* OsC3O3I2 (C2/m): HSE06 hybrid DFT calculated direct gap E<sub>g</sub>^dir 3.01 eV, calculated fundamental gap including spin–orbit effects 2.68 eV, calculated spin-orbit-corrected direct band-gap energy 2.78 eV
* BCGa<sub>2</sub>Ti<sub>6</sub> (Fm-3m): HSE06 hybrid DFT B<sub>0</sub> 159 GPa
* CsCl-type rhodium aluminide, T/K = 600: r2SCAN meta-GGA phonon frequency below which 50% of the heat is carried 109 cm-1, phonon frequency below which 90% of the heat is carried 196 cm-1
* B6As5Sb (Pm), -3% biaxial strain in the (100) plane: GFN1-xTB (tight binding) electron effective mass 0.33 m0
* ScTiZr (P-3m1): r2SCAN meta-GGA electron count per formula unit in the interstitial region 0.32
* Ba2Te3 (I41/amd): r2SCAN+rVV10 orbital-resolved DOS at E<sub>F</sub> for Ba 5d (eV⁻¹ per Ba atom) 0.14, orbital-resolved DOS at E<sub>F</sub> for Te 5s (eV⁻¹ per Te atom) 0.008, orbital-resolved DOS at E<sub>F</sub> for Te 5p (eV⁻¹ per Te atom) 0.95
* C<sub>2</sub>H<sub>8</sub>Br<sub>2</sub>N<sub>4</sub>S<sub>2</sub>Se (P2<sub>1</sub>/c): r2SCAN+rVV10 cell volume per atom 13.6 Å³/atom; vs experiment: volume = 13.92 Å³/atom (diffraction)
* ZnAlGeN3 (Cc): r2SCAN meta-GGA formation enthalpy -0.76 eV per atom